* Fe4GaHf [F-43m]: r2SCAN volume scaling exponent of the magnetic moment 1.86, bulk modulus B 106 GPa
* Ca13F43Sc6 [R3]: r²SCAN shifted to the HSE06 gap static refractive index n(0) 2.12, optical dielectric constant 4.47, refractive index at 589 nm 1.49, zero-frequency electronic birefringence Δn(0) 0.038, Δn at 589 nm 0.034, direct optical absorption onset E_onset at 1 μm⁻¹ 0.46 eV
* NiAs-type scandium monotelluride: r2SCAN current spin polarization P (majority minus minority) 0.00 %, lowest Drude plasma frequency in any crystal direction 2.66 eV, free-carrier plasma frequency along the direction where it is highest 3.80 eV, bulk resistivity times mean free path, ρ0λ 20.2 10⁻¹⁶ Ω m², best-axis resistivity scaling figure of merit ρ0 × λ 13.5 10⁻¹⁶ Ω m², ρλ along the worst axis 26.8 10⁻¹⁶ Ω m²
* CeO4Sn [R-3m], periodic 2/2 multilayer: HSE06 volume 12.0 A^3/atom
* GeOSc [P4/nmm], (1 0 0)-oriented surface, 3.7 Å thick: r2SCAN WF 4.24 eV
* C-type lanthana, hole-type charge carriers: r²SCAN + SOC Seebeck coefficient α for a doping density of 1e+18/cm³ at 600 K 734 μV/K, Seebeck coefficient α for a doping density of 1e+19/cm³ at 600 K 536 μV/K, Seebeck coefficient α for a doping density of 1e+20/cm³ at 600 K 340 μV/K, Seebeck coefficient α for a doping density of 1e+21/cm³ at 600 K 158 μV/K
* Nb5CuSn3 [P63/mcm]: r2SCAN crystallographic density Dx 8.90 g/cm^3, formation energy with respect to competing phases 3 meV per atom, cohesive energy 5.27 eV/atom, N(EF) 0.50 per eV per atom
* Cl8IrK3Sn [Pmn2_1]: r²SCAN+rVV10 average electron effective mass 2.40 mₑ
* GeMoO2 [P2/c]: r²SCAN+U enthalpy of formation -1.35 eV/atom
* CuHf3Ru2 [P4/mmm]: r2SCAN 11 component of the elastic stiffness tensor in Voigt notation 329 GPa, 12 component of the elastic stiffness tensor in Voigt notation 113 GPa, 13 component of the elastic stiffness tensor in Voigt notation 117 GPa, 33 component of the elastic stiffness tensor in Voigt notation 272 GPa, 44 component of the elastic stiffness tensor in Voigt notation 79.6 GPa, 66 component of the elastic stiffness tensor in Voigt notation 73.8 GPa
* Hg3PbTe4 [Amm2], Imm2-ordered: HSE06 (remark: doubtful: it includes the strain energy of another functional's geometry) energy relative to the Amm2 ordering -0.067 meV per atom
* Ba2HfS2Te2 [I4/mmm], (2 1 0)-oriented surface, terminated by Ba2HfS2Te2 over Ba2HfS2Te2: r²SCAN+rVV10 scalar surface stress ½ Tr f (positive if tensile) 0.4 N/m
* Au2CaHf [P4/mmm]: r2SCAN Fermi-level DOS including spin-orbit effects 0.60 per eV per atom
* Rb2TiO3 (rubidium metatitanate) [Cmce]: r2SCAN r2SCAN electronic dielectric constant 2.85
* CoCrLi2O4 [P2/m]: r²SCAN+U average Bader volume of Li 2.9 Å^3, average Bader volume of Co 7.2 Å^3, average Bader volume of Cr 7.3 Å^3, average Bader volume of O 11.6 Å^3
* Cr3Ta4 [P6/mmm], ε = +3.6% along [0001], all other strain components zero: r2SCAN electronic density of states near the Fermi level (within about 0.2 eV) 0.749 states/eV per atom, strain energy 23.00 meV per atom, σ_uniaxial (tensile > 0) 12.71 GPa
* ThNCl [P4/nmm]: r2SCAN occupation n_6d per Th atom 1.8, occupied Th 6d band center relative to the valence band maximum -2.91 eV, occupation n_5f per Th atom 0.7, occupied Th 5f band center relative to the valence band maximum -1.39 eV, occupation n_2p per N atom 3.8, occupied N 2p band center relative to the valence band maximum -1.42 eV
* CMnNb [P-62m], in the unit cell of HfMnC: r2SCAN mean NN distance 2.271 Å, average nearest-neighbor distance at the 11-coordinate Nb site 2.554 Å
* Al3As2B4P5 [Imm2]: r2SCAN (remark: doubtful: the gap is so narrow that the bands may be crossed or inverted) calculated direct band gap 0.051 eV
* AsInS [P2_1/m]: r²SCAN + SOC (remark: The undoped crystal's own electrons and holes change the coefficient by 10 μV/K or more up to 10²⁰ per cm³ at 300 K, up to 10²⁰ at 600 K and up to 10²⁰ at 900 K, and the second set's often at heavier doping and lower temperature too. Those values, of which some even have their sign reversed, hang on the overlap, and on giving electrons and holes the same relaxation time. r2SCAN can close a real gap. HSE06 gives these bands no gap) intrinsic Seebeck coefficient at 900 K -16 μV/K
* hcp yttrium [P6_3/mmc]: MS2 effective isotropic shear modulus μ 30.1 GPa, aggregate Young's modulus 73.1 GPa, ν_iso 0.213, C11 84.9 GPa, C12 28.7 GPa, C13 18.2 GPa [measured: shear modulus = 25.6 GPa (298 K), Young's modulus = 63.6 GPa (hcp), Poisson's ratio = 0.243 (polycrystal, 295 K), C11 = 77.9 GPa (hcp, single crystal, 300 K), C12 = 28.5 GPa (hexagonal, single crystal, 298 K, adiabatic), C13 = 20 GPa]
* cubic Y2O3 [Ia-3], Hf on Y's site next to Si on Y's site: HSE06 metastable (+/2+) CTL above the VBM 4.79 eV, metastable (+/2+) CTL below the CBM 0.87 eV, metastable (0/+) CTL above the VBM 3.88 eV, metastable (0/+) CTL below the CBM 1.78 eV
* PbSiF6 (lead hexafluorosilicate) [C2/c]: a fit to the RPA's screening (on r²SCAN's bands) range-separation parameter μ 1.41 Å⁻¹
* a-Si40N40O20, tungsten replacing silicon (W_Si), average over sites: HSE06 (remark: this method failed its lab check in oxides; a learned potential made the glass) effective on-site correlation energy U at charge +1 1.37 eV, effective on-site correlation energy U at charge 0 1.36 eV
* In3Rh2Zr3 [P-62m], (11-21)-oriented surface: r2SCAN specific surface energy 1.48 J m-2
* Ge6Mn6Zr [P6/mmm]: r2SCAN σ_abs/V for a small spherical nanoparticle in water at λ = 400–700 nm 12 μm²/μm³, σ_abs/V for a small spherical nanoparticle in water at λ = 700–1350 nm 3.6 μm²/μm³
* Al2Hf6N [Fm-3m]: r2SCAN magnetic moment 0.00 μB per atom
* Ag2MoO4 (silver molybdate) [P-1]: DD-r²SCANH with spin-orbit coupling calculated electronic band gap 3.05 eV [measured: Ag2MoO4 (Fd-3m): optical gap = 3.38 eV (the highest of five samples, the lowest being 3.30 eV, at an unstated temperature, by diffuse reflectance, on a powder)]
* Sc2IrCrO8 [Cmmm], Cl substituting for O (next to 1 Cr and 2 Sc), 12.5% Cl: optPBE-vdW (remark: doubtful: the cell isn't fully relaxed) electronic density of states near the Fermi level (within about 0.4 eV) 0.651 states/eV per atom, cell spin magnetic moment 0.000 μB, largest atomic spin magnetic moment 0.000 μB
* hexagonal ZnS(10-10) [4H polytype]/KMgH3(100) interface: r²SCAN+rVV10 with HSE06 band edges hole barrier from ZnS into KMgH3 -0.23 eV, electron barrier from KMgH3 into ZnS -0.40 eV
* C14 LuMg2 [P63/mmc]: r2SCAN unscreened plasma energy ħω_pl 4.0 eV, root-mean-square Fermi velocity 0.43 ×10⁶ m/s, logarithmic moment ωln of the Eliashberg function 12 meV, Allen–Dynes root-mean-square phonon frequency ω2 17 meV, λ⟨ω²⟩ 93 meV², median phonon energy weighted by α²F(ω)/ω 9.0 meV
* V8N(100) deposited on Cu(110): r²SCAN+rVV10 interface separation energy 4.17 J m-2, minimum interfacial distance 2.42 Å, contact potential across the interface 0.151 eV